r2SCAN run on MgCu2-type BaPd2 finished: strongest Raman line = 108 cm-1
r²SCAN+rVV10 run on Ba8BiP4 (space group C2/m, monoclinic) finished: plasma frequency = 0.61 eV, rms Fermi velocity = 2.08 ×10⁵ m/s, resistivity times mean free path = 319 ×10⁻¹⁶ Ω m², lowest plasma frequency = 0.45 eV, highest plasma frequency = 0.71 eV, resistivity times mean free path along best axis = 214 ×10⁻¹⁶ Ω m²
r²SCAN+rVV10 run on amorphous 66.7Al2O3·33.3SiO2 (remark: a learned potential made the glass; this method failed its lab check; its conductivities tend to be low) finished: Allen-Feldman thermal conductivity (100 K) = 0.525 W/(m K), Allen-Feldman thermal conductivity (150 K) = 0.822 W/(m K), Allen-Feldman thermal conductivity (200 K) = 1.05 W/(m K), Allen-Feldman thermal conductivity (250 K) = 1.22 W/(m K), Allen-Feldman thermal conductivity (400 K) = 1.51 W/(m K), Allen-Feldman thermal conductivity (500 K) = 1.60 W/(m K)
r²SCAN+rVV10 run on amorphous 36.1B2O3·63.9MgO (remark: a learned potential made the glass) finished: harmonic heat capacity (500 K) = 1.18 J/(g K), harmonic heat capacity (600 K) = 1.25 J/(g K)
r²SCAN+U+rVV10 run on LiV2F10·2H2O (space group P1, triclinic) finished: field gradient Vzz (Li) = 0.09 ×10²¹ V/m², field gradient's asymmetry (Li) = 0.15, quadrupole coupling size (Li) = 0.087 MHz, highest NQR line (Li) = 0.044 MHz
r²SCAN+rVV10 with HSE06 band edges run on fcc Pt (111) on top of pyroxene-type BiGaO3 (010) (remark: this method failed a lab check: a barrier's change between two metals on one substrate) finished: electron barrier = 1.77 eV, hole barrier = 1.17 eV
r²SCAN+rVV10 run on Pnma SrZrO3(001) on Ia-3d Y3Al5O12(110) finished: shortest distance across = 1.71 Å
HSE06 + spin-orbit coupling run on Ba2Ca2P2Se (space group I4/mmm, tetragonal) finished: undoped carriers of each sign (600 K) = 3.9e+15 per cm³, undoped carriers of each sign (900 K) = 2e+17 per cm³
mBJ run on Sc2SSe2 (space group Immm) finished: mean electron effective mass = 0.57 electron masses
r²SCAN+rVV10 run on tetragonal Hf3Te2 (001) deposited on fcc Cu (100) finished: work of separation = 1.02 J/m², shortest distance across = 2.69 Å, contact potential = -0.590 eV
r2SCAN run on NaBe2GaF8 (space group C2/m) finished: energy above hull = 39 meV/atom, cohesive energy = 4.75 eV/atom, density = 3.10 g/cm³
PET-MAD-S 1.6 (machine-learned potential) run on Cd3Zn2Se4Te (space group Cm, monoclinic), at 4 GPa (remark: without LO-TO splitting) finished: highest zone-center phonon frequency = 240 cm⁻¹
r2SCAN run on red ZnP2 finished: static dielectric constant = 10 [observed: ZnP2 (P21/c): static permittivity = 9.3 (along c)]
PBEsol run on Cr3Te4 (space group C2/m) finished: current weighted mean free path at 300 K = 6.4 nm, currents spin polarisation towards the majority = 13 %
r²SCAN+rVV10 run on Ba2Pd3AuSb4 (space group P-4m2, tetragonal) finished: states at the Fermi level per eV per atom of its element (Ba 5d) = 0.39, states at the Fermi level per eV per atom of its element (Pd 4d) = 0.33, states at the Fermi level per eV per atom of its element (Au 5d) = 0.14, states at the Fermi level per eV per atom of its element (Sb 5s) = 0.048, states at the Fermi level per eV per atom of its element (Sb 5p) = 0.56
r²SCAN+U shifted to the HSE06 gap run on FeWO4 (space group Cmmm) finished: refractive index at long wavelengths = 2.58, electronic permittivity = 6.68, refractive index at 589 nm = 2.82, birefringence at long wavelengths = 0.068, birefringence at 589 nm = 0.192, onset of direct absorption at 1 per μm = 1.34 eV [observed: FeWO4 (ferberite): refractive index = 2.4 (at 671 nm, Li line)]